{"compound": "Mg2In2Se4S", "space_group": "P-3m1", "system": "at 300 K", "method": "r2SCAN+rVV10", "cubic forces at classical thermal displacements percent of harmonic": 21, "four phonon percent of heat carrying phonons scattering": 17, "tunnelling percent of conductivity": 6}
{"compound": "3C-SiC", "space_group": "F-43m, cubic", "system": "V_Si center", "method": "HSE06 hybrid DFT", "remark": "v_Si can rearrange into a lower defect; shallow levels aren't counted", "lowest stable charge [e]": -1}
{"compound": "Mg8RhAg2", "space_group": "C2/m, monoclinic", "method": "r2SCAN meta-GGA", "absorption of a small sphere in water (400 to 700 nm) [μm²/μm³]": 15, "absorption of a small sphere in water (700 to 1350 nm) [μm²/μm³]": 3.7}
{"compound": "Ni5O4(AsO4)2", "space_group": "P-1, triclinic", "method": "r2SCAN meta-GGA", "bulk modulus [GPa]": 113}
{"compound": "Na2SrV3O9", "space_group": "P21/c, monoclinic", "method": "r2SCAN+U", "formation energy [eV per atom]": -2.60}
{"compound": "PdCuZnAl", "space_group": "P4mm, tetragonal", "method": "r2SCAN meta-GGA", "unscreened plasma energy of free electrons [eV]": 8.07, "least unscreened plasma energy over polarisations [eV]": 7.91, "lowest plasmon [eV]": 15.74, "plasmonic quality −ε1/ε2 at 633 nm": 2.0, "sunlight absorbed by an opaque piece [%]": 25, "daylight through a 10 nm film [%]": 48}
{"compound": "nickel monoboride (010) (Cmcm)/neodymium hexaboride (111) (Pm-3m) interface", "method": "r2SCAN+rVV10", "work of separation [J/m²]": 2.08, "shortest distance across [Å]": 1.86, "contact potential [eV]": 1.00}
{"compound": "orthorhombic Pd2Sn(001) surface", "system": "top layer Pd, then Sn", "method": "r2SCAN meta-GGA", "outer atoms move out from slab middle (Pd) [Å]": -0.21}
{"compound": "tephroite (Mn2SiO4)", "method": "B3LYP", "volume [Å³ per atom]": 11.9, "experimental value": "volume = 11.61 Å³/atom (diffraction)"}
{"compound": "LuBi", "space_group": "Pm-3m, cubic", "method": "DFT-LDA", "volume [Å³ per atom]": 25.8}
{"compound": "Hf3Pt5", "space_group": "P4/mmm, tetragonal", "method": "r2SCAN meta-GGA", "remark": "metallic, and in good metals electrons carry most of the heat", "bulk over shear modulus": 2.85, "longitudinal sound speed [km/s]": 4.08, "transverse sound speed [km/s]": 1.99, "mean sound speed [km/s]": 2.24, "Debye temperature [K]": 257, "minimum lattice thermal conductivity [W/(m K)]": 0.67}
{"compound": "CaPdAgSn", "space_group": "F-43m, cubic", "method": "r2SCAN meta-GGA", "states at the Fermi level [per eV per atom]": 0.38}
{"compound": "CaLaPtAu", "space_group": "Amm2", "method": "r2SCAN meta-GGA", "nearest neighbours (Pt–Au) [Å]": 2.96, "nearest neighbours (La–Pt) [Å]": 3.04, "nearest neighbours (Ca–Au) [Å]": 3.06}
{"compound": "RbCuPtCl6", "space_group": "P312, trigonal", "method": "r2SCAN+rVV10 shifted to the HSE06 gap", "calculated onset above band gap [eV]": 0.05, "onset of direct absorption at 10 per μm [eV]": 1.48, "direct absorption at 589 nm [per μm]": 0.061, "efficiency of an ideal solar cell 0.5 μm thick by direct absorption [%]": 16.9}
{"compound": "Y4ZrRh5", "space_group": "P4/mmm", "method": "r2SCAN meta-GGA", "volume [Å³ per atom]": 19.5}
{"compound": "FeAl2Si", "space_group": "P42/mnm, tetragonal", "method": "r2SCAN meta-GGA", "largest atomic moment [μB]": 0.92, "magnetisation [T]": 0.18, "size of the spin polarisation at Fermi level [%]": 38, "lead of parallel spins over the best other order [meV per magnetic atom]": 26}
{"compound": "A15 Cr3Si", "method": "OFR2", "volume [Å³ per atom]": 11.1, "experimental value": "volume = 11.81 Å³/atom (diffraction)"}
{"compound": "La6PtAg5", "space_group": "Cmmm, orthorhombic", "method": "r2SCAN meta-GGA", "mean Bader basin volume (La) [Å³]": 24.2, "mean Bader basin volume (Pt) [Å³]": 32.3, "mean Bader basin volume (Ag) [Å³]": 29.6}
{"compound": "ITZO glass (In:Sn:Zn = 81:11:8)", "method": "r2SCAN+rVV10", "remark": "a learned potential made the glass; this method failed its lab check; its conductivities tend to be low", "Allen-Feldman thermal conductivity (600 K) [W/(m K)]": 0.885}
{"compound": "Be2(BO3)I", "space_group": "R-3c, rhombohedral", "method": "r2SCAN meta-GGA", "field gradient Vzz (Be) [×10²¹ V/m²]": 0.51, "field gradient's asymmetry (Be)": 0.00, "quadrupole coupling size (Be) [MHz]": 0.649, "highest NQR line (Be) [MHz]": 0.324, "field gradient Vzz (B) [×10²¹ V/m²]": 2.58, "field gradient's asymmetry (B)": 0.00}
{"compound": "CsCdAuS2", "space_group": "Cmme, orthorhombic", "system": "free carriers (electrons)", "method": "HSE06+SOC", "Seebeck coefficient at 600 K (doping 1e+18 per cm³) [μV/K]": -553, "Seebeck coefficient at 600 K (doping 1e+19 per cm³) [μV/K]": -356, "Seebeck coefficient at 600 K (doping 1e+20 per cm³) [μV/K]": -174, "Seebeck coefficient at 600 K (doping 1e+21 per cm³) [μV/K]": -51}
{"compound": "BeHgGeSe4", "space_group": "I-4, tetragonal", "system": "Ge_Be× center, 35-atom host supercell, chemical potentials taken from the elemental phases", "method": "r2SCAN+D3(BJ)-ATM", "remark": "doubtful: it includes the strain energy of another functional's geometry", "formation energy [eV]": 2.28}
{"compound": "Ho2CN2O2", "space_group": "P-3m1, trigonal", "system": "at 10 gigapascals", "method": "DFT (PBEsol)", "remark": "doubtful", "hole mass (harmonic mean over directions) [m_e]": 8.168}
{"compound": "TiIrPdGa", "space_group": "I-4m2, tetragonal", "method": "r2SCAN meta-GGA", "mean Bader basin volume (Ti) [Å³]": 9.1, "mean Bader basin volume (Ir) [Å³]": 20.3, "mean Bader basin volume (Pd) [Å³]": 16.4, "mean Bader basin volume (Ga) [Å³]": 12.2}